| Element | Ionization energy (eV) |
|---|---|
| vanadium (V) | 6.75 |
| chromium (Cr) | 6.77 |